Computed values

When ScInAl₂N₄ (scandium indium aluminum nitride) in P4mm, No. 99 is calculated with B3LYP, the calculated band gap is 2.04 eV.
We ran HSE on Cu₂FeGaS₄ (copper iron gallium sulfide) in I4̄, No. 82 and found that its calculated band gap is 1.25 eV.
When SrPbF₄ (strontium lead fluoride) in P4/mmm, No. 123 is calculated with HSE06@PBE, the calculated band gap is 5.49 eV.
When Ca₆Sb₃As in R3̄c, No. 167 is calculated with HSE, the calculated band gap is 0.52 eV.
We ran LAK on Al₂PSb in P4̄m2, No. 115 (uniaxial strain ε = +1.5% along [001]) and found that its calculated band gap is 1.19 eV.
When CsP₂N₃F₂ in P31m, No. 157 is calculated with r²SCAN, the calculated band gap is 5.49 eV.
When CaMo₂As₂ (calcium molybdenum arsenide) in I4/mmm, No. 139 is calculated with GGA-PBEsol, the calculated band gap is 0.00 eV.
We ran GW (G0W0@PBE) on RbH in Fm-3m (on the lattice of KH) and found that its calculated band gap is 4.93 eV.
As measured, Ta2C (P-3m1) has a band gap of 0 eV (a metal, no gap). When α-tantalum hemicarbide is calculated with SCAN, the calculated band gap is 0.00 eV.
When KInTe (potassium indium telluride) in P6₃/mmc, No. 194 (start: r²SCAN) is calculated with GW (G0W0@r2SCAN), the calculated band gap is 1.28 eV.
As measured, CdBr2 (R-3m) has an optical gap of 4.96 eV (lowest exciton absorption band). We ran HSE on cadmium bromide in Pnnm, No. 58 and found that its calculated band gap is 3.11 eV.
We ran G0W0 with spin-orbit coupling on KBiOCl₂ in Cmcm, No. 63 and found that its calculated band gap is 5.47 eV.
When a two-dimensional (2D) nanosheet of WMoS₃Se is calculated with HSE, the calculated band gap is 2.15 eV.
We ran PBEsol0 on CdZnS₂ (cadmium zinc sulfide) in P4̄m2, No. 115 (keeping the CdZnSe₂ lattice) and found that its calculated band gap is 2.71 eV.
We ran PBEsol+D3(BJ) on InGa5P3As3 in Cm and found that its calculated band gap is 0.69 eV.
As measured, unstrained GaN (zincblende, F-43m) has a band gap of 3.23 eV (298 K). We ran GW (G0W0@PBE) on zinc blende gallium nitride in F4̄3m, No. 216 (uniaxial strain ε = +1.5% along [001]) and found that its calculated band gap is 2.34 eV.
Measurements on unstrained CuScO2 (3-layer polytype, R-3m) find an optical gap of 3.88 eV (powder, UV-vis absorption spectra). When copper scandium oxide in R3̄m, No. 166 (keeping the NaScO₂ lattice) is calculated with GGA-PBEsol, the calculated band gap is 0.47 eV.
We ran r²SCAN on Cr₄AlGeC₂ in P6̄m2, No. 187 and found that its calculated band gap is 0.00 eV.
We ran HSE on BaHf(PO₄)₂ in C2/m, No. 12 and found that its calculated band gap is 6.74 eV.
When unstrained AlCu (C2/m) is measured, the band gap is 0 eV (metallic, no gap). We ran WC on AlCu in Pmmn (on the lattice of PtCu) and found that its calculated band gap is 0.00 eV.
We ran RPBE on GeSi₃ in Fmm2, No. 42 and found that its calculated band gap is 0.20 eV.
Experimentally, unstrained CaF2 (Fm-3m) has a band gap of 12.1 eV (bulk). When CaF2 in Fm-3m (-1% biaxial strain in the (001) plane) is calculated with GGA-PBE, the calculated band gap is 7.15 eV.
We ran r2SCANh on Ca₂YNbO₆ (calcium yttrium niobium oxide) in R3, No. 146 and found that its calculated band gap is 5.49 eV.
When LiRhAlSi (lithium rhodium aluminum silicide) in F4̄3m, No. 216 is calculated with r²SCAN, the calculated band gap is 0.00 eV.
We ran HSE on NaZnP (sodium zinc phosphide) in F4̄3m, No. 216 and found that its calculated band gap is 1.56 eV.
We ran HSE06@PBE on tetragonal strontium carbide in I4/mmm, No. 139 and found that its calculated band gap is 2.91 eV.
We ran r²SCAN on ThCo₂Ge₂ (thorium cobalt germanide) in P4/nmm, No. 129 and found that its calculated band gap is 0.00 eV.
When Ca3NSb in Pm-3m (+2.4% uniaxial strain along [001]) is calculated with PW91, the calculated band gap is 0.32 eV.
We ran HSE on BaGa₂Se₄ (barium gallium selenide) in Cccm, No. 66 and found that its calculated band gap is 2.81 eV.
When NaLiS in Pnma is calculated with HSE, the calculated band gap is 4.41 eV.
Experimentally, unstrained CdSe (zincblende, F-43m) has a band gap of 1.7 eV (300 K). When cubic cadmium selenide in F4̄3m, No. 216 ((001) in-plane biaxial strain of +2.4%, no out-of-plane cell relaxation) is calculated with HSE06@PBE, the calculated band gap is 1.21 eV.
When BaAg3(PO4)2 in P-1 is calculated with r²SCAN, the calculated band gap is 0.59 eV.